beta-magnesium hydride(311) slab [Pa-3, no. 205] | DFT (r2SCAN) | surface energy per unit area 0.57 J/m^2
antiperovskite PbSr3O | PET-OMAD-S (machine-learned potential) | vL (polycrystal) 3.910 km/s | vt (polycrystal) 2.458 km/s | Debye temperature ΘD from the average sound velocity 269.2 K
NbTaO4I2 [P21/m, no. 11] | DFT (r2SCAN) | formation energy -2.28 eV/atom
Os2FeSi [Fm-3m] | DFT (r2SCAN) | largest atomic magnetic moment 3.19 μ_B | saturation magnetic polarisation Js 0.91 T | modulus of the electron spin polarization P(EF) 81 % | min(E_non-FM) − EFM 19 meV per magnetic atom
LaI2 [Fm-3m] | DFT (r2SCAN) | ρ 5.391 g cm⁻³ | mean nearest-neighbour distance 3.399 angstrom | a-axis lattice constant 7.851 angstrom | average distance from the I site to its 4 nearest neighbors 3.399 angstrom
MgNa2S2 [P-3m1, no. 164] | r2SCAN+rVV10 | ρ 2.25 g cm⁻³ | energy above the convex hull of competing phases 136 meV per atom | cohesive energy Ec 3.36 eV/atom
WC-type molybdenum phosphide, ε_[11-20] = -1%, uniaxial | DFT-PBEsol | intrinsic resistivity at 300 K 10.1 μΩ cm
SnNi2 [Fd-3m, no. 227] | DFT (r2SCAN) | ρ 9.54 g cm⁻³ | cohesive energy Ec 4.13 eV/atom | electronic density of states at the Fermi level N(EF) 0.38 per eV per atom
sphalerite zinc telluride(110) slab | r2SCAN+rVV10 | surface IP from the functional used for the slab 5.37 eV | surface electron affinity χ at the slab's level of theory 3.55 eV; vs observed: surface ionisation energy 5.76 eV ((110) face); ZnTe (F-43m): surface electron affinity 3.5 eV (approximate value)
ordered CuTe0.5S1.5 [Cm, no. 8] | r2SCAN+rVV10 | magnetization M 0.00 μB per atom
TiSnF6 [Fm-3m] | DFT (r2SCAN) | ρ 3.01 g cm⁻³ | cohesive energy Ec 4.81 eV/atom
SrAg2I4 [R3m, no. 160] | r2SCAN+rVV10 | magnetization M 0.00 μB per atom
Sn3Sr [P4mm, no. 99] | isotropic Eliashberg theory in r2SCAN | Tc obtained from the isotropic Eliashberg equations with the r²SCAN functional 2.2 K
HfSeN2S [I-4m2, no. 119] | DFT-PBEsol | calculated energy band gap 0.00 eV
AlYGe [Cmcm, no. 63] | DFT (r2SCAN) | spectral width of the hyperbolic region 0.00 eV | CIE 1976 a,b chroma 2 | lightness L* 77 | color coordinate a* 2 | CIELAB yellow-blue coordinate b* -1 | minimum plasma energy over polarizations 3.35 eV
RuSm3 [Pnma, no. 62] | DFT-PBE | volume 28.4 A^3/atom
Li2MnI6 [R-3] | r2SCAN+rVV10 | ρ 4.85 g cm⁻³ | energy above the convex hull of competing phases 46 meV per atom | cohesive energy Ec 2.55 eV/atom
3R-copper aluminum oxide, 6 GPa | DFT (LDA) | calculated lowest direct bandgap 2.471 eV
AuPS4 [C2/c, no. 15] | hybrid DFT (HSE06) | calculated energy band gap 2.34 eV
chromium antimonate [P21/c, no. 14] | r2SCAN+U | formation energy -1.99 eV/atom
ordered Ge0.25Si0.75 [P3m1, no. 156], ε_[0001] = -1%, uniaxial | DFT (r2SCAN) | CBM effective mass 0.28 m₀
V2CO2 [I-4m2, no. 119], 2D form, layer count 2 | PBE+D3(BJ) | cleavage energy Ecl 0.46 J/m^2
CoYLiH5 [P4/nmm, no. 129] | hybrid DFT (HSE06) | calculated smallest direct gap 1.36 eV
HfVN2 [P-6m2], (11-20) surface, 7.1 Å film | PET-OMat-S (machine-learned potential) | surface energy per unit area 1.36 J/m^2
tungsten carbide [Pm-3m, no. 221] | DFT (r2SCAN) | magnetization M 0.00 μB per atom
In2Cd2ScLa [P3m1, no. 156] | DFT-PBEsol | ρ 7.23 g cm⁻³ | electronic density of states at the Fermi level N(EF) 0.24 per eV per atom
SrSiP2 [I-42d, no. 122] | DFT-PBE | ρ 3.17 g cm⁻³ | energy above the convex hull of competing phases 1 meV per atom | cohesive energy Ec 3.99 eV/atom
LuTl2LiF6 [Fm-3m, no. 225] | DFT (r2SCAN) | calculated energy band gap 4.81 eV
strontium disilicide [P4332, no. 212], Sb_Si defect, substituted fraction x = 1/16 | PET-MAD-S 1.6 (machine-learned potential) | energy of substitution 0.22 eV
Hf3Tc3ZnGe2 [P-62m] | DFT (r2SCAN) | volume 16.4 A^3/atom
AlAuSc [P-62c, no. 190] | DFT (r2SCAN) | incompressibility 116 GPa
C15 Ni2La | DFT (r2SCAN) | formation energy -0.25 eV/atom; vs observed: Ni2La (phase not stated): formation enthalpy -59.9 kJ/mol